Calculated properties

Q: What does DFT (LDA) give for rock-salt ScN in Fm-3m?
A: The volume per atom is 10.8 Å³/atom.
When it is measured, the volume is 11.39 Å³/atom (diffraction).

Task: estimate the DFT (r2SCAN) result for BaLi2SiTe4 in I-42m, No. 121.
Answer: volume per atom 32.0 Å³/atom

Task: estimate the PET-OMAD-S (machine-learned potential) result for MoTa in P4/nmm, No. 129.
Answer: volume per atom 16.4 Å³/atom

Q: What does DFT (r2SCAN) give for Li2O4W-IV in C2/c, No. 15?
A: The volume per atom is 10.0 Å³/atom.
In experiments on it, the volume is 10.36 Å³/atom (diffraction).

Q: What does DFT-PBE give for Ge2SSb2Te4 in Cm, No. 8?
A: The volume per atom is 30.9 Å³/atom.

Q: What does DFT-PBEsol give for CNNaS in R3m, No. 160?
A: The volume per atom is 19.6 Å³/atom.
When CNNaS (Pnma) is measured, the volume is 19.36 Å³/atom (diffraction).

Q: What does DFT-PBE give for Pb3S2Se in P-3m1, No. 164 (-0.75% uniaxial strain along [0001])?
A: The volume per atom is 27.9 Å³/atom.

Task: estimate the DFT (r2SCAN) result for Cl2Mn2O in Fdd2, No. 43.
Answer: volume per atom 17.9 Å³/atom

Task: estimate the DFT (r2SCAN) result for PaTe in R-3m, No. 166.
Answer: volume per atom 30.1 Å³/atom

Q: What does r2SCAN+U give for PrMnGeO5 in P-1?
A: The volume per atom is 12.6 Å³/atom.

Task: estimate the DFT (r2SCAN) result for wurtzite ZnSe in P63mc.
Answer: volume per atom 22.8 Å³/atom
Measurements on ZnSe (P63mc) find a volume of 22.39 Å³/atom (diffraction).

Task: estimate the r2SCAN+rVV10 result for CsRbSe2 in P-62m.
Answer: volume per atom 41.1 Å³/atom